Computed values

| crystal | space group | case | functional | remark | average volume per atom [Å3/atom] | measured |
|---|---|---|---|---|---|---|
| CaLaN | P4/nmm | - | DFT (r2SCAN) | - | 27.5 | - |
| ordered Sn$_{0.4}$Ge$_{0.6}$S$_{0.4}$Se$_{0.6}$ | R3m, rhombohedral | -0.75% uniaxial strain parallel to [0001] | DFT (LDA) | doubtful: it relaxed to a cell whose proportions differ from the given one's by over 8% | 22.0 | - |
| Sr$_2$Au$_2$ZnSi$_5$ | Amm2, orthorhombic | +1% uniaxial strain parallel to [100] | MACE-MPA-0 (machine-learned potential) | - | 20.1 | - |
| TiGe2N4 | R-3m | - | DFT (r2SCAN) | - | 11.5 | - |
| Fe$_4$Rh$_5$In | P4/mmm, tetragonal | - | DFT (r2SCAN) | - | 14.1 | - |
| Ca$_2$Fe(BO$_3$)$_2$ | P$\bar{1}$, triclinic | - | r2SCAN+U | - | 10.6 | - |
| Ag$_2$MgGeS$_2$Te$_2$ | Fmm2, orthorhombic | - | PET-OMat-S (machine-learned potential) | - | 27.4 | - |
| Rb$_2$SnPbAsBi | P3m1, trigonal | ordered, space group P3m1, 50% unlike pairs | DFT (PBEsol) | - | 37.1 | - |
| LaRuIrB$_2$ | I$\bar{4}$m2, tetragonal | - | hybrid DFT (HSE06) | - | 15.7 | - |
| K$_3$Bi$_2$ScS$_6$ | C2/m, monoclinic | - | r2SCAN+rVV10 | - | 25.4 | - |
| V2PrK2RbO8 | P-3m1 | - | DFT (r2SCAN) | - | 17.7 | - |
| TaMo$_3$S$_5$Te$_3$ | P3m1, trigonal | - | r2SCAN+D3(BJ) | - | 20.8 | - |
| HfTaNi2Ge4 | P4mm | - | PET-OMat-S (machine-learned potential) | - | 15.5 | - |
| D024 ZrPd$_3$ | - | - | revPBE+D3 | - | 15.5 | volume 15.74 Å³/atom (diffraction) |
| Sr8Bi5Cl | I-4 | - | r2SCAN+rVV10 | - | 36.3 | - |
| MgHf$_2$Nb | P4/mmm, tetragonal | - | DFT (r2SCAN) | - | 21.1 | - |